BaSn2Bi (Cmcm, orthorhombic); r2SCAN+rVV10; states at Fermi level with spin-orbit coupling: 0.35 per eV per atom
AuAsSe (P21/c, monoclinic); r2SCAN+rVV10; hole density of states mass: 1.7 m_e; effective density of valence states at 300 K: 5.3e+19 per cm³; distance to the next valence band: 0.01 eV
Li2Mg2US6 (C2/m); DFT-r2SCAN; energy above hull: 62 meV/atom; cohesive energy: 4.21 eV/atom; density: 3.75 g/cm³; formation energy with spin-orbit coupling: -1.525 eV/atom
Ta3Ru4Ga (P4/mmm, tetragonal); DFT-r2SCAN; calculated band gap with spin-orbit coupling: 0.00 eV
SrCuSeF (P4/nmm, tetragonal); r2SCAN + spin-orbit coupling; undoped Seebeck coefficient (a, 900 K): -489 μV/K; undoped Seebeck coefficient (c, 900 K): -1021 μV/K
C2H10ClN2O2P (P21); r2SCAN+rVV10; hole mass (along b): 1.5 m_e; hole mass (at 8° from a): 43 m_e
Sc4SbTe3 (Cmmm, orthorhombic); r2SCAN+rVV10; volume: 25.2 Å³ per atom
Hf2IrIn (P4/mmm, tetragonal); DFT-r2SCAN; plasma frequency: 3.45 eV; rms Fermi velocity: 3.90 ×10⁵ m/s; resistivity times mean free path: 17.3 ×10⁻¹⁶ Ω m²; lowest plasma frequency: 2.87 eV; highest plasma frequency: 3.71 eV; resistivity times mean free path along best axis: 14.6 ×10⁻¹⁶ Ω m²
gamma-SeO2 (Pmc21, orthorhombic); r2SCAN and r2SCAN+rVV10; largest Pockels coefficient: 11.5 pm/V; largest n3r: 88.5 pm/V; largest n3r over the permittivity along the field: 9.62 pm/V
TiTe2 (P63mc, hexagonal), +3% (0001) biaxial strain; HSE06+D3(BJ); volume: 26.0 Å³ per atom; vs experiment: unstrained TiTe2 (P-3m1): volume = 26.76 Å³/atom (diffraction)
FePt3 (R-3m, rhombohedral), in the MoPt3 lattice; r2SCAN+rVV10; magnetic moment: 1.02 μB per atom; vs experiment: unstrained Fe0.25Pt0.75 (alloy, Fm-3m): saturation moment per atom = 0.94 μB (4.2 K, magnetization)
Mg2InTaO6 (R3, rhombohedral); DFT-r2SCAN; electron density of states mass: 2.4 m_e; effective density of conduction states at 300 K: 9.5e+19 per cm³; distance to the next conduction band: 0.82 eV; hole mass: 2.6 m_e; hole density of states mass: 5.9 m_e; effective density of valence states at 300 K: 3.6e+20 per cm³
BaHfV2O8 (P-3m1); HSE06+BSE; binding energy of the lowest direct exciton: 1.319 eV; energy of the lowest bright exciton: 3.578 eV; refractive index at 589 nm with excitons: 2.020
Sc2AuSe (R-3m, rhombohedral); DFT-r2SCAN; colour CIELAB (L*): 73; colour CIELAB (a*): 2; colour CIELAB (b*): 13; colour CIELAB (C*): 13
CuHg2GaTe4 (I-4, tetragonal); DFT-HSE06; calculated least direct gap: 0.61 eV
FeGa2VO6 (C2/c, monoclinic); r2SCAN+U; Neel temperature: 16 K; mean field temperature: 31 K; Curie Weiss temperature: 26 K; magnon bandwidth: 14 meV; fastest magnon speed: 0.74 km/s; slowest magnon speed: 0.32 km/s